Values from experiment

composition	volume of the conventional unit cell (measured) [Å³]
Sr2IrO4 (I41/acd, Z = 8, diffraction)	777.8